Task: estimate the r2SCAN+D3(BJ) result for Zn incorporated on the In sublattice (Zn(In)) (site 3 of 3) in In3GaAs4 (space group P-4m2) (1 in every 12 substituted) (remark: doubtful: it includes the strain energy of another functional's geometry).
Answer: substitution energy 0.73 eV

Task: estimate the HSE06 hybrid DFT result for Mg2FeNb2O8 (space group C2/c).
Answer: sizes of the largest moments within atomic spheres (Fe) 3.44 μB

Task: estimate the r2SCAN+D3(BJ) result for Hg3As2BrCl (space group P1).
Answer: mean electron effective mass 0.31 m_e

Q: What does DFT (PBEsol) give for MnP-type ZrTe (space group Pnma)?
A: The volume is 23.7 Å³/atom.
In experiments on ZrTe (Pnma), the volume is 24.20 Å³/atom (293 K, diffraction).

Q: What does r2SCAN meta-GGA give for PdP2O7 (space group P21/c)?
A: The rms displacement along one axis at 0 K (Pd) is 0.030 Å, the rms displacement along one axis at 0 K (P) is 0.039 Å and the rms displacement along one axis at 0 K (O) is 0.057 Å.

Q: What does r2SCAN meta-GGA give for CoFeS4 (space group P21/c)?
A: The density is 4.94 g/cm³, the energy above competing phases is 20 meV/atom, the cohesive energy is 4.00 eV/atom and the states at Fermi level is 0.25 per eV per atom.

Task: estimate the r2SCAN+rVV10 result for orthorhombic germanium(II) selenide.
Answer: volume 23.6 Å³/atom
As measured, it has a volume of 22.91 Å³/atom (diffraction).

Q: What does r2SCAN meta-GGA give for Ti3VRu4 (space group Pmmm)?
A: The net magnetic moment is 0.00 μB/atom.

Q: What does r2SCAN+rVV10 with HSE06 band edges give for a S monovacancy (V(S)) in Sr3TeS2 (space group Immm) (in the growth regime where the defect forms most readily) (remark: further charges may be stable)?
A: The formation energy with Fermi level at valence band top (charge +2) is -2.89 eV, the formation energy with Fermi level at valence band top (charge +1) is -1.87 eV and the formation energy with Fermi level at valence band top (charge 0) is 0.35 eV.

Task: estimate the r2SCAN meta-GGA result for W2FePt (space group P4/mmm).
Answer: interband ε2 (3 eV) 23 and interband ε2 (5 eV) 12

Q: What does r2SCAN meta-GGA give for orthorhombic strontium tin oxide (space group Pnma)?
A: The volume is 13.3 Å³/atom.
Experimentally, SrSnO3 (Pnma) has a volume of 13.07 Å³/atom (diffraction).

Task: estimate the r2SCAN+rVV10 result for Cs3GdO3 (space group C2/m).
Answer: electron mass (at 2° from [101]) 0.44 m_e, electron mass (at 4° from [10−1]) 0.64 m_e and electron mass (along b) 0.67 m_e

Task: estimate the r2SCAN+rVV10 result for Tl2Cr2TiSe6 (space group C2/m).
Answer: hole mass (normal to the ab plane) 0.21 m_e, hole mass (along a) 1.4 m_e and hole mass (along b) 1.5 m_e

Task: estimate the r2SCAN meta-GGA result for LaNaSeTe (space group R-3m).
Answer: volume 32.3 Å³/atom

Task: estimate the r2SCAN meta-GGA result for RuIrGaAl (space group F-43m).
Answer: states at the Fermi level 0.25 per eV per atom

Q: What does HSE06 hybrid DFT give for Rb3Y(AsO4)2 (space group P-3m1)?
A: The theoretical least direct gap is 5.89 eV and the theoretical band gap with spin-orbit coupling is 5.76 eV.

Q: What does r2SCAN meta-GGA give for YMg14Nb (space group Amm2)?
A: The largest spin moment within a sphere is 1.76 μB.

Q: What does HSE06 + SOC give for the GaP0.0625As0.9375/Al0.9375In0.0625As heterojunction, pseudomorphic on GaAs(001)?
A: The electron barrier from the first layer into the second is 0.085 eV, the hole barrier from the first layer into the second is 0.483 eV, the theoretical first layer's gap is 1.354 eV and the theoretical second layer's gap is 1.923 eV.

Task: estimate the DFT (PBEsol) result for Nb4Ru4C3N (space group I4mm).
Answer: volume 12.0 Å³/atom

Q: What does r2SCAN+U give for Mg2FeGaAl2O8 (space group C2221) (remark: without scattering by spins)?
A: The lattice thermal conductivity along a at 300 K by the Boltzmann equation in r2SCAN+U is 31.67 W/(m K), the lattice thermal conductivity along b at 300 K by the Boltzmann equation in r2SCAN+U is 31.76 W/(m K), the lattice thermal conductivity along c at 300 K by the Boltzmann equation in r2SCAN+U is 33.14 W/(m K), the lattice thermal conductivity in its best direction at 300 K by the Boltzmann equation in r2SCAN+U is 33.14 W/(m K) and the mean lattice thermal conductivity with one isotope of each element at 300 K by the Boltzmann equation in r2SCAN+U is 32.63 W/(m K).

Task: estimate the r2SCAN+rVV10 with HSE06 band edges result for Ga on Ge's site in Ge2TeSe (space group R3m) (site 3a at 0 0 0.17, in the growth that favours it most).
Answer: formation energy with Fermi level at valence band top (charge 0) 0.80 eV and formation energy with Fermi level at valence band top (charge -1) 0.81 eV

Task: estimate the r2SCAN meta-GGA result for HfFeCo (space group Imma).
Answer: net magnetic moment 0.97 μB/atom

Task: estimate the r2SCAN meta-GGA result for Ti3Ni7As4 (space group C2/m).
Answer: states at the Fermi level per eV per atom of its element (Ti 3d) 0.96, states at the Fermi level per eV per atom of its element (Ni 3d) 0.55, states at the Fermi level per eV per atom of its element (As 4s) 0.020 and states at the Fermi level per eV per atom of its element (As 4p) 0.17

Task: estimate the r2SCAN meta-GGA result for Y4UAs5 (space group I4/m).
Answer: sizes of spin moments (with spin-orbit coupling, U) 2.02 μB and net spin moment (with spin-orbit coupling) 2.34 μB per formula unit